Calculated properties

Q: What does DFT-PBEsol give for Ir2Ru4Zr3Hf3 in P4/mmm (1 + 1 superlattice)?
A: The bulk modulus is 208 GPa.

Q: What does DFT-r2SCAN give for In2Sc3 in R-3m?
A: The bulk modulus is 70 GPa.

Q: What does SOGGA11 give for Mo2CrMn in Fm-3m?
A: The bulk modulus is 234 GPa.

Q: What does DFT-PBEsol give for rock-salt LiBr in Fm-3m?
A: The bulk modulus is 29 GPa.
In the lab, LiBr (Fm-3m) shows a bulk modulus of 23.8 GPa (rocksalt, 293 K).

Q: What does DFT-r2SCAN give for Ir3NbTi4 in Pmmm?
A: The bulk modulus is 212 GPa.

Task: estimate the MACE-MPA-0 (machine-learned potential) result for Pt2CoTi2Si4 in P-3m1.
Answer: bulk modulus 170 GPa

Q: What does DFT-r2SCAN give for GaAl2C in R-3m?
A: The bulk modulus is 111 GPa.

Q: What does DFT-r2SCAN give for CuYC in C2/m?
A: The bulk modulus is 103 GPa.

Task: estimate the DFT-r2SCAN result for GaCo3Fe2 in P-62m.
Answer: bulk modulus 176 GPa

Task: estimate the DFT-r2SCAN result for AuCo2Zr2 in P4/mbm.
Answer: bulk modulus 147 GPa

Task: estimate the MACE-MPA-0 (machine-learned potential) result for ordered Mg0.5Cd0.5Te in P-4m2.
Answer: bulk modulus 33 GPa

Q: What does DFT-r2SCAN give for MoFe2Pt3 in P4/mmm?
A: The bulk modulus is 238 GPa.

Task: estimate the DFT-PBEsol result for CuS2 in Pa-3.
Answer: bulk modulus 94 GPa
Experimentally, it has a bulk modulus of 99 GPa (powder, synchrotron X-ray diffraction in a diamond anvil cell to 29.6 GPa).

Task: estimate the DFT-r2SCAN result for W5Mo4 in I4/mmm.
Answer: bulk modulus 299 GPa

Task: estimate the DFT-HSE06 result for LuWO4 in Cmmm.
Answer: bulk modulus 204 GPa

Task: estimate the DFT-HSE06 result for Mo4RuNb3 in P4/mmm.
Answer: bulk modulus 250 GPa